DFT results

NH4Fe(SO4)2·2H2O (space group P1) by r²SCAN+U+rVV10 -> magnetization 0.28 T
BaPa4O10 (space group R-3m) by DFT (r2SCAN) -> magnetization 0.11 T, Fermi-level spin polarization 95 %
KLiOsBr6 (space group P-31c) by r²SCAN+rVV10 -> magnetization 0.085 T
Ag2FeF6 (space group C2/m) by DFT (r2SCAN) -> magnetization 0.38 T, Fermi-level spin polarization 100 %
YbZn3O4 (space group Cmmm) by DFT (r2SCAN) -> magnetization 0.042 T, Fermi-level spin polarization -92 %
Hf2RuAl3 (space group P63/mmc) by DFT (r2SCAN) -> magnetization 0.046 T, Fermi-level spin polarization 28 %
Yb6RuO12 (space group R-3) by DFT (r2SCAN) -> magnetization 0.48 T, Fermi-level spin polarization -88 %
La16Ni8O33 (space group I-4) by r²SCAN+U -> magnetization 0.21 T, Fermi-level spin polarization 100 %
Mn2Te2S (space group R-3m) by r²SCAN+rVV10 -> magnetization 0.81 T, Fermi-level spin polarization 87 %
Sr3Cr2O8 (space group P1) by r²SCAN+U -> magnetization 0.13 T; vs measured: Sr3Cr2O8 (monoclinic, orbitally ordered, C2/c): saturation moment per atom 0.1515 μB (single crystal, in a saturating field, 1.5 K, pulsed high-field magnetisation)
Ni5Rh6Ga (space group Immm) by DFT (r2SCAN) -> magnetization 0.69 T, Fermi-level spin polarization -48 %
Y2Si (space group P-62m) by DFT (r2SCAN) -> magnetization 0.30 T, Fermi-level spin polarization 70 %
Y3CuGa2 (space group Pnma) by DFT (r2SCAN) -> magnetization 0.068 T, Fermi-level spin polarization 0.0 %
pyrochlore Eu2Ru2O7 by DFT (r2SCAN) -> magnetization 1.04 T, Fermi-level spin polarization 64 %
YbCoGeH (space group P4/nmm) by DFT (r2SCAN) -> magnetization 0.066 T, Fermi-level spin polarization -78 %
SrCoGa3 (space group P63/mmc) by DFT (r2SCAN) -> magnetization 0.007 T, Fermi-level spin polarization 39 %
Ba4BiP2 (space group I-42d) by r²SCAN+rVV10 -> magnetization 0.025 T, Fermi-level spin polarization -34 %
Ti2Se3 (space group R-3c) by DFT (r2SCAN) -> magnetization 0.22 T, Fermi-level spin polarization 100 %
BiUTe (space group P4/nmm) by r²SCAN+rVV10 -> magnetization 0.37 T, Fermi-level spin polarization 73 %; vs measured: saturation moment per atom 0.7333 μB (single crystal, along c, 2 K, VSM magnetisation against field)
VMo3Rh6 (space group P21/m) by DFT (r2SCAN) -> magnetization 0.056 T, Fermi-level spin polarization 5 %
C9H20ClO3PV (space group P-1) by r²SCAN+rVV10 -> magnetization 0.038 T
Mn3Ni5 (space group Cmmm) by DFT (r2SCAN) -> magnetization 0.75 T, Fermi-level spin polarization -52 %
ScNiRu2C (space group P4/mmm) by DFT (r2SCAN) -> magnetization 0.19 T, Fermi-level spin polarization -57 %
NiCr3(OH)6Cl2 (space group R-3m) by r²SCAN+U -> magnetization 0.58 T
CaInPuCl6 (space group P-31c) by r²SCAN+rVV10 -> magnetization 0.20 T
Ni4(PO4)3 (space group I-42d) by r²SCAN+U -> magnetization 0.42 T, Fermi-level spin polarization 100 %
MgCr2O(PO4)2 (space group Pnma) by r²SCAN+U -> magnetization 0.45 T
Rb2Np2S5 (space group Cmce) by r²SCAN+rVV10 -> magnetization 0.30 T, Fermi-level spin polarization 100 %
Ba3Ga2Al2 (space group Immm) by DFT (r2SCAN) -> magnetization 0.011 T, Fermi-level spin polarization 6 %
BaCaCrF7 (space group P21/c) by r²SCAN+U -> magnetization 0.25 T
Sc2Pd3Al9 (space group C2/c) by DFT (r2SCAN) -> magnetization 0.048 T, Fermi-level spin polarization 52 %
Y2Zn3Sn (space group Fmmm) by DFT (r2SCAN) -> magnetization 0.026 T, Fermi-level spin polarization -5 %